Computed values

Compound & Space group & Functional & Result & lab value \\
\hline
TiCuGaGe (titanium copper gallium germanide) & P4/nmm, No. 129 & r²SCAN & electric field gradient Vzz at Ti -0.18 ×10²¹ V/m²; quadrupole asymmetry parameter for titanium 0.00; absolute value of eQV_zz/h at the titanium nucleus 1.06 MHz; Ti NQR frequency ν_NQR (highest line) 0.227 MHz; electric field gradient Vzz at Cu 0.29 ×10²¹ V/m²; quadrupole asymmetry parameter for copper 0.00 & - \\
BaPd2AsP & I4/mmm, No. 139 & r²SCAN & electric field gradient Vzz at Ba -2.99 ×10²¹ V/m²; quadrupole asymmetry parameter for barium 0.00; absolute value of eQV_zz/h at the barium nucleus 17.0 MHz; Ba NQR frequency ν_NQR (highest line) 8.52 MHz; electric field gradient Vzz at As 12.6 ×10²¹ V/m²; quadrupole asymmetry parameter for arsenic 0.00 & - \\
Tl3Pb2UTe6 & C2/m & r2SCAN+rVV10 & electric field gradient Vzz at Pb -3.34 ×10²¹ V/m²; quadrupole asymmetry parameter for lead 0.70 & - \\
SrFe3(P2O7)2 & P2_1/c, No. 14 & r2SCAN+U & electric field gradient Vzz at Sr -3.89 ×10²¹ V/m²; quadrupole asymmetry parameter for strontium 0.54; absolute value of eQV_zz/h at the strontium nucleus 28.7 MHz; Sr NQR frequency ν_NQR (highest line) 4.66 MHz & - \\
ScPtIn2 intermetallic & Cmcm, No. 63 & r²SCAN & electric field gradient Vzz at Sc 4.27 ×10²¹ V/m²; quadrupole asymmetry parameter for scandium 0.80; absolute value of eQV_zz/h at the scandium nucleus 22.7 MHz; Sc NQR frequency ν_NQR (highest line) 4.54 MHz; electric field gradient Vzz at In 6.55 ×10²¹ V/m²; quadrupole asymmetry parameter for indium 0.01 & - \\
Mg5Ir2Cu intermetallic & Pbam, No. 55 & r²SCAN & electric field gradient Vzz at Cu 3.10 ×10²¹ V/m²; quadrupole asymmetry parameter for copper 0.16; absolute value of eQV_zz/h at the copper nucleus 16.5 MHz; Cu NQR frequency ν_NQR (highest line) 8.27 MHz & - \\
BaPt2Au intermetallic & R-3m, No. 166 & r²SCAN & electric field gradient Vzz at Ba -14.0 ×10²¹ V/m²; quadrupole asymmetry parameter for barium 0.00; absolute value of eQV_zz/h at the barium nucleus 79.9 MHz; Ba NQR frequency ν_NQR (highest line) 39.9 MHz & - \\
CsBaCrCl6 (cesium barium chromium chloride) & P312, No. 149 & r2SCAN+U+rVV10 & electric field gradient Vzz at Cl 11.8 ×10²¹ V/m²; quadrupole asymmetry parameter for chlorine 0.23; absolute value of eQV_zz/h at the chlorine nucleus 23.4 MHz; Cl NQR frequency ν_NQR (highest line) 11.8 MHz & - \\
Y6TiBi2 & P-62m & r2SCAN+rVV10 & electric field gradient Vzz at Ti 2.46 ×10²¹ V/m²; quadrupole asymmetry parameter for titanium 0.00; absolute value of eQV_zz/h at the titanium nucleus 14.7 MHz; Ti NQR frequency ν_NQR (highest line) 3.15 MHz; electric field gradient Vzz at Bi 1.72 ×10²¹ V/m²; quadrupole asymmetry parameter for bismuth 0.00 & - \\
K2PdTeSe & Imm2, No. 44 & r2SCAN+rVV10 & electric field gradient Vzz at K 1.25 ×10²¹ V/m²; quadrupole asymmetry parameter for potassium 0.44; absolute value of eQV_zz/h at the potassium nucleus 1.82 MHz; K NQR frequency ν_NQR (highest line) 0.939 MHz; electric field gradient Vzz at Te -32.9 ×10²¹ V/m²; quadrupole asymmetry parameter for tellurium 0.18 & - \\
C10H19NO & P2_1, No. 4 & r2SCAN+rVV10 & electric field gradient Vzz at O -14.4 ×10²¹ V/m²; quadrupole asymmetry parameter for oxygen 0.38; absolute value of eQV_zz/h at the oxygen nucleus 8.91 MHz; O NQR frequency ν_NQR (highest line) 2.60 MHz; electric field gradient Vzz at N -6.89 ×10²¹ V/m²; quadrupole asymmetry parameter for nitrogen 0.33 & - \\
Ra2CoMoO6 & Fm-3m & r2SCAN+U & electric field gradient Vzz at Ra 0.57 ×10²¹ V/m²; quadrupole asymmetry parameter for radium 0.01; electric field gradient Vzz at Co 9.01 ×10²¹ V/m²; quadrupole asymmetry parameter for cobalt 0.00; absolute value of eQV_zz/h at the cobalt nucleus 91.5 MHz; Co NQR frequency ν_NQR (highest line) 19.6 MHz & - \\
Hf2PdZn6 & P-3m1 & r²SCAN & electric field gradient Vzz at Hf 13.9 ×10²¹ V/m²; quadrupole asymmetry parameter for hafnium 0.00; absolute value of eQV_zz/h at the hafnium nucleus 1132 MHz; Hf NQR frequency ν_NQR (highest line) 242 MHz; electric field gradient Vzz at Pd 1.96 ×10²¹ V/m²; quadrupole asymmetry parameter for palladium 0.00 & - \\
antimony trifluoride (SbF3) & Imm2, No. 44 & r2SCAN+rVV10 & electric field gradient Vzz at Sb -35.8 ×10²¹ V/m²; quadrupole asymmetry parameter for antimony 0.38; absolute value of eQV_zz/h at the antimony nucleus 471 MHz; Sb NQR frequency ν_NQR (highest line) 137 MHz & SbF3 (Ama2): field gradient asymmetry = 0.052 (for Sb, at 298 K, by nuclear quadrupole resonance), quadrupole coupling = 527.1 MHz (for Sb, for ¹²¹Sb, at 298 K, by nuclear quadrupole resonance) \\
Zn2OF2 & Ibam & r²SCAN & electric field gradient Vzz at Zn 5.89 ×10²¹ V/m²; quadrupole asymmetry parameter for zinc 0.48; absolute value of eQV_zz/h at the zinc nucleus 17.4 MHz; Zn NQR frequency ν_NQR (highest line) 5.01 MHz; electric field gradient Vzz at O -2.69 ×10²¹ V/m²; quadrupole asymmetry parameter for oxygen 0.48 & - \\
Hf6BSb2 & P-62m & r²SCAN & electric field gradient Vzz at B -0.98 ×10²¹ V/m²; quadrupole asymmetry parameter for boron 0.00; absolute value of eQV_zz/h at the boron nucleus 0.962 MHz; B NQR frequency ν_NQR (highest line) 0.481 MHz; electric field gradient Vzz at Sb -1.56 ×10²¹ V/m²; quadrupole asymmetry parameter for antimony 0.00 & - \\